Computed values

Ti4Al2CN (P-3m1, #164) | r2SCAN | average partial charge on titanium by Bader partitioning: 1.41 e | average partial charge on aluminum by Bader partitioning: -0.84 e | average partial charge on carbon by Bader partitioning: -2.04 e | average partial charge on nitrogen by Bader partitioning: -1.90 e
Sr12Cu6In (Im-3, #204) | r2SCAN | cell volume per atom: 35.2 Å³ per atom
HfPd2Zn (Fm-3m, #225) | r2SCAN | first-neighbor distance r(Hf–Pd): 2.75 Å | first-neighbor distance r(Pd–Zn): 2.75 Å
TlAlF4 (C2/c) | r2SCAN | ∂Eg/∂p: -1.4 meV/GPa | theoretical band gap volume deformation potential: 0.07 eV | theoretical dE_g^dir/d ln V: 0.09 eV | bulk modulus: 51.4 GPa
C8H6Cu2I2N2 (P2_1/c, #14) | r²SCAN+rVV10 | effective mass of electrons in the layer plane: 13 m_e | electron effective mass mn* (density of states): 7.1 m_e | NC (300 K): 4.7e+20 cm^-3 | spacing of the two lowest CBs: 0.00 eV | hole eff. mass: 5.6 m_e | hole effective mass parallel to the layers: 3.8 m_e
Na3MoF6 (P2_1/c, #14) | HSE06 | theoretical energy gap: 4.45 eV
fluorite CaF2, started as fluorite | HSE06+BSE | binding energy Eb of the lowest-energy direct exciton: 1.413 eV | E_opt (first bright exciton): 8.185 eV | refractive index at 589 nm including excitonic effects: 1.579 [measured: exciton binding energy 1 eV (single crystal, from exciton peak to conduction band bottom, spectra accuracy about 0.6 eV, X-ray emission/quantum yield spectra), refractive index 1.4 (approximate)]
TlMnFe2Br8 (Cm, #8) | r²SCAN+U+rVV10 shifted to the HSE06 gap | long-wavelength refractive index: 2.03 | electronic part of the relative permittivity (εel): 4.12 | index of refraction at 589 nm: 2.13 | Δn (long-wavelength limit): 0.068 | refractive-index anisotropy at 589 nm: 0.063 | threshold energy for direct absorption of 1 per micrometer: 1.89 eV
Ti2CuIn (P4/mmm) | SevenNet-l3i5 (machine-learned potential) | cell volume per atom: 16.8 Å³ per atom
Cs2ZnGe3Te8 (P2_12_12_1, #19) | SCAN | cell volume per atom: 37.3 Å³ per atom [measured: volume 35.86 Å³/atom (293 K, diffraction)]
alpha-TiNBr (Pmmn), holes | r²SCAN + spin-orbit coupling (remark: The undoped crystal's own electrons and holes change the coefficient by 10 μV/K or more up to 10¹⁸ per cm³ at 900 K, and the second set's often at heavier doping and lower temperature too. Those values hang on the gap, and on giving electrons and holes the same relaxation time. r2SCAN usually makes a gap too narrow. HSE06 gives these bands a gap of 1.61 eV) | thermopower at 300 K for a doping level of 1e+18 cm⁻³: 473 uV/K | thermopower at 300 K for a doping level of 1e+19 cm⁻³: 275 uV/K | thermopower at 300 K for a doping level of 1e+20 cm⁻³: 88 uV/K | thermopower at 300 K for a doping level of 1e+21 cm⁻³: 25 uV/K
wurtzite AlN (P6_3mc, #186), complex of a Hf substitutional on Al and a vacant Al site | HSE06 (remark: v_Al can rearrange into a lower defect) | Eb for (Hf(Al)-Va(Al))^{••} from Hf(Al)^{•} + Va(Al)^{•} (positive = bound): -0.55 eV | Eb for (Hf(Al)-Va(Al))^{•} from Hf(Al)^{•} + Va(Al)^{×} (positive = bound): 0.37 eV | Eb for (Hf(Al)-Va(Al))^{×} from Hf(Al)^{•} + Va(Al)′ (positive = bound): 1.33 eV | Eb for (Hf(Al)-Va(Al))′ from Hf(Al)^{•} + Va(Al)′′ (positive = bound): 1.71 eV | Eb for (Hf(Al)-Va(Al))′′ from Hf(Al)^{•} + Va(Al)′′′ (positive = bound): 2.13 eV